Q: What does r²SCAN+rVV10 give for AuGaSe2 (Cc) (at a temperature of 300 K)?
A: The lattice thermal conductivity (a) is 1.4 W/(m K), the lattice thermal conductivity (b) is 0.89 W/(m K) and the lattice thermal conductivity (c) is 0.96 W/(m K).

Q: What does DFT-r2SCAN give for SrLaGa4 (Immm)?
A: The elastic constant (C44) is 42.6 GPa, the elastic constant (C55) is 41.5 GPa and the elastic constant (C66) is 54.5 GPa.

Task: estimate the r²SCAN+rVV10 and r²SCAN result for Cs4Au6S5 (P31m).
Answer: elastic constant (C11) 28.9 GPa, elastic constant (C12) 14.0 GPa, elastic constant (C13) 14.1 GPa, elastic constant (C33) 18.5 GPa, elastic constant (C44) 11.0 GPa and elastic constant (C15) 4.1 GPa

Q: What does r²SCAN with HSE06 band edges give for a native O interstitial in La3InO6 (Cmc21)?
A: The zero phonon line (hole capture at charge -1) is 2.25 eV and the relaxation energy (hole capture at charge -1) is 1.90 eV.

Q: What does DFT-r2SCAN give for La2Co3Ru (Cm)?
A: The nearest neighbours (Co–Co) is 2.49 Å, the nearest neighbours (Co–Ru) is 2.58 Å and the nearest neighbours (La–Co) is 2.97 Å.

Q: What does r²SCAN+rVV10 give for EuBr2 (P4/n) (at 300 K)?
A: The lattice thermal conductivity within one 100 nm grain (a) is 0.53 W/(m K), the lattice thermal conductivity within one 100 nm grain (b) is 0.53 W/(m K) and the lattice thermal conductivity within one 100 nm grain (c) is 0.45 W/(m K).

Q: What does DFT-PBEsol give for CdTiN2 (R-3m)?
A: The hole mass (harmonic mean over directions) is 0.309 m_e, the shear modulus (Hill average) is 66.30 GPa, the Young's modulus (Hill average) is 179.6 GPa, the elastic constant C11 is 389.9 GPa and the elastic constant C12 is 124.0 GPa.

Q: What does r²SCAN+U give for CsFeP2O7 (P21/c)?
A: The energy above hull is 0.0 meV/atom and the density is 3.83 g/cm³.

Task: estimate the r²SCAN+SOC result for LaAgOS (P4/nmm).
Answer: undoped carriers of each sign (900 K) 1.4e+15 per cm³

Q: What does DFT-PBEsol give for the (100) surface of Sc4TiN4 (I4/m) (3.5 Å film)?
A: The density of states within about 0.2 eV of the Fermi level is 1.024 states/eV per atom.

Task: estimate the DFT-PBEsol result for PtAgCu3 (R3m) (with the lattice vectors of NiAgCu3).
Answer: density of states within about 0.2 eV of the Fermi level 0.309 states/eV per atom

Q: What does vdW-DF2 give for Ni3Te4 (R-3m)?
A: The density of states within about 0.2 eV of the Fermi level is 0.641 states/eV per atom.

Task: estimate the DFT-r2SCAN result for Ba2Au5Al5 (Amm2).
Answer: width of hyperbolic range 0.00 eV and mean interband ε2 from 800 to 2500 nm 36

Q: What does r²SCAN+U give for Am2VO4 (I4/mmm)?
A: The states at Fermi level with spin-orbit coupling is 1.31 per eV per atom.

Q: What does DFT-r2SCAN give for Sr2Rh3CuZn4 (P-4m2)?
A: The electrons per atom (filled shells, Rh 4d) is 9.0, the band centre from the Fermi level (filled shells, Rh 4d) is -1.80 eV, the electrons per atom (filled shells, Cu 3d) is 9.8, the band centre from the Fermi level (filled shells, Cu 3d) is -2.96 eV, the electrons per atom (filled shells, Zn 3d) is 10 and the band centre from the Fermi level (filled shells, Zn 3d) is -7.03 eV.

As measured, Li2GeTeO6 (R3) has a band gap of 4.65 eV (powder, diffuse reflectance).
Task: estimate the DFT-r2SCAN result for Li2GeTeO6 (R3).
Answer: calculated least direct gap 4.30 eV and calculated band gap with spin-orbit coupling 4.11 eV

Task: estimate the DFT-HSE06 result for Sc3O2N (Immm).
Answer: calculated band gap 0.0 eV

Q: What does DFT-PBEsol give for ZrTi2VN4 (R3m) (remark: without LO-TO splitting)?
A: The top optical phonon is 593 cm-1.

Task: estimate the DFT-HSE06 result for Cr incorporated on the Zn sublattice in zinc-blende ZnO (remark: further charges may be stable).
Answer: transition level above valence band (+2/+1) 1.40 eV and transition level below conduction band (+2/+1) 1.00 eV

Task: estimate the DFT-r2SCAN result for ilmenite-type CuVO3 (R-3) (at a temperature of 300 K).
Answer: median free path (heat carriers) 17 nm, median speed (heat carriers) 3.3 km/s and median lifetime (heat carriers) 4.9 ps

Q: What does r²SCAN+rVV10 give for P63/mmc lutetium(10-10)/Fm-3m calcium sulfide (100)?
A: The shortest distance across is 2.69 Å and the interface dipole is 1.47 eV.

Q: What does SCAN give for NbVAl (Imma)?
A: The calculated band gap is 0.0 eV.

Q: What does DFT-r2SCAN give for Ni6Zn2C (P4/mmm)?
A: The ratio of the second-greatest to the greatest of the three principal plasma energies is 1, the share of sunlight that a flat surface absorbs is 36 %, the transmittance of daylight through a film 10 nm thick is 29 %, the plasmonic quality −ε1/ε2 at 633 nm is 0.39, the reflectance at 633 nm is 61 % and the contrast of the reflectance between polarisations at 633 nm is 15 points.

Q: What does DFT-r2SCAN give for Sr8In2Ge (C2/m)?
A: The states at the Fermi level is 0.35 per eV per atom.

Task: estimate the DFT-PBEsol result for ZrTiV4N2 (Imma).
Answer: density of states within about 0.4 eV of the Fermi level 0.824 states/eV per atom and energy of mixing from TiV2N and ZrV2N in the P4/nmm structure 30.42 meV/atom

Q: What does HSE06+SOC give for electrons in SrAlH5 (Pbcm)?
A: The Seebeck coefficient at 900 K (doping 1e+18 per cm³) is -604 μV/K, the Seebeck coefficient at 900 K (doping 1e+19 per cm³) is -406 μV/K, the Seebeck coefficient at 900 K (doping 1e+20 per cm³) is -216 μV/K and the Seebeck coefficient at 900 K (doping 1e+21 per cm³) is -76 μV/K.

Task: estimate the PET-OMAD-S (machine-learned potential) result for TaRh (P4/nmm).
Answer: bulk modulus 218 GPa

Task: estimate the r²SCAN+rVV10 result for CuGeAsSe (R3m).
Answer: density of states within about 0.2 eV of the Fermi level 0.127 states/eV per atom

Q: What does HSE06+D3(BJ) give for ZrPt2SSe5 (P3m1) (with the lattice vectors of VPt2SSe5)?
A: The calculated band gap is 0.0 eV.

Q: What does DFT-r2SCAN give for Ba3Ru2TaO9 (P63/mmc)?
A: The states at Fermi level with spin-orbit coupling is 0.25 per eV per atom.

Q: What does r²SCAN+rVV10 give for La4CBi2 (I4/mmm)?
A: The reflectance (450 nm) is 38 %, the reflectance (550 nm) is 40 %, the reflectance (633 nm) is 35 % and the reflectance (650 nm) is 34 %.

Task: estimate the the RPA on a reaction (on r²SCAN's orbitals) result for LiAs (P21/c).
Answer: energy to give off solid As by the RPA 0.04 eV per As atom